| formula | space group | functional | remark | B0 [GPa] | lab value |
|---|---|---|---|---|---|
| Zr5CuSn3 | P6_3/mcm, No. 193 | DFT-r2SCAN | - | 118 | - |
| Ba6IrAgAu2 | R3, No. 146 | DFT-r2SCAN | - | 20 | - |
| BaGeAs2O8 | C2/m | DFT-PBEsol | - | 65 | - |
| Pd3RhTe6 | R3, No. 146 | DFT-r2SCAN | - | 84 | - |
| Sc2CrIrO8 | Cmmm, No. 65 | DFT-r2SCAN | - | 207 | - |
| C7H7CuNO6 | C2/c, No. 15 | r²SCAN+rVV10 | - | 37 | - |
| ZnMn4S8 | R-3m, No. 166 | DFT-r2SCAN | - | 52 | - |
| CrFeNi2 | P4/mmm, No. 123 | DFT-r2SCAN | - | 176 | - |
| Ca2Ni6As5 | I4/mmm, No. 139 | DFT-r2SCAN | - | 105 | - |
| HfZr2AlC4 | Pmmm | DFT-PBEsol | - | 218 | - |
| Sr2SiTe2Se2 | P2_1/m, No. 11 | DFT-r2SCAN | - | 31 | - |
| ordered WGe0.5Si1.5 | P4mm, No. 99 | DFT-r2SCAN | - | 222 | - |
| RbScS2 | R-3m, No. 166 | DFT-r2SCAN | - | 52 | - |
| LiNbIrIn | F-43m, No. 216 | DFT-r2SCAN | - | 167 | - |
| InAlPSb | P3m1, No. 156 | DFT-r2SCAN | - | 61 | - |
| FePt6Cu5 | Immm, No. 71 | DFT-r2SCAN | - | 216 | - |
| Ta2PdSi2 | Immm, No. 71 | PET-OMat-S (machine-learned potential) | - | 193 | - |
| CsAuS | Cmcm | DFT-PBEsol | - | 14 | - |
| Mg5CoO6 | C2/m, No. 12 | r²SCAN+U | - | 171 | - |
| Ti2W3O12 | Pbcn | CHGNet 0.3.0 (machine-learned potential) | - | 15 | - |
| ordered Hg0.25Cd0.75Te | P-43m, No. 215 | r²SCAN+rVV10 | - | 43 | - |
| Pd6Ag5Bi | Immm, No. 71 | DFT-r2SCAN | - | 131 | - |
| Ti2Ni2Pt | P4/mbm, No. 127 | DFT-r2SCAN | - | 203 | - |
| V2Pd | Fmmm, No. 69 | DFT-PBEsol | - | 213 | - |
| Mg3Ir2Si | Fd-3m, No. 227 | DFT-r2SCAN | - | 131 | - |
| α-BiB3O6 | C2 | BLYP | it relaxed far from the starting structure | 48 | bulk modulus 38 GPa (high-pressure powder XRD) |
| HfNbSi2C4 | P3m1, No. 156 | PET-OMat-S (machine-learned potential) | - | 174 | - |
| Nd3UO6Cl3 | P6_3/m, No. 176 | DFT-r2SCAN | - | 91 | - |
| Al2Si2TeS | P2/m, No. 10 | optPBE-vdW | - | 31 | - |
| RbAuSe2 | P4/mbm | r²SCAN+rVV10 | - | 27 | - |
| NbRu2Co | Pmm2, No. 25 | SevenNet-l3i5 (machine-learned potential) | - | 242 | - |
| ScFe2GaC | Cmcm, No. 63 | DFT-r2SCAN | - | 135 | - |